First-principles data

Q: What does GGA-PBEsol give for Al3P2N (space group P3m1, #156)?
A: The shear modulus (Hill average) is 47.86 GPa, the Young's modulus (Hill average) is 124.2 GPa, the elastic constant C11 is 163.0 GPa, the elastic constant C12 is 66.81 GPa, the elastic constant C13 is 59.34 GPa and the elastic constant C33 is 232.8 GPa.

Q: What does r²SCAN give for Hf3GeO8 (space group P1, #1)?
A: The hydrostatic piezoelectric coefficient is 3.3 pC/N, the largest piezoelectric shear coefficient is 20.5 pC/N and the largest coupling of a shear thickness vibration is 13.4 %.

Task: estimate the r²SCAN result for Li4AgI5 (space group I-4, #82).
Answer: electronic permittivity by r2SCAN 3.35

Experimentally, CoAl2O4 (Fd-3m) has a band gap of 3.9 eV (powder, nanostructure, diffuse reflectance).
Task: estimate the AM05 result for CoAl2O4 (cobalt aluminate) (space group Fd-3m, #227).
Answer: calculated widest gap near the Fermi level 1.005 eV

As measured, TiZn3 (Pm-3m) has a volume of 15.20 Å³/atom (diffraction).
Q: What does PW91 give for L12 TiZn3 (space group Pm-3m)?
A: The volume is 14.9 Å³ per atom.

Q: What does LDA give for La2I3Br3 (space group P-6) (-3% biaxial strain in the (11-20) plane)?
A: The hole mass (harmonic mean over directions) is 0.626 m_e.

Task: estimate the r²SCAN result for TmAlCO (space group P6_3mc, #186) (remark: 4f moments left out).
Answer: net moment 0.00 μB per atom

Q: What does r²SCAN give for YAuS2 (space group R-3m)?
A: The net moment is 0.00 μB per atom.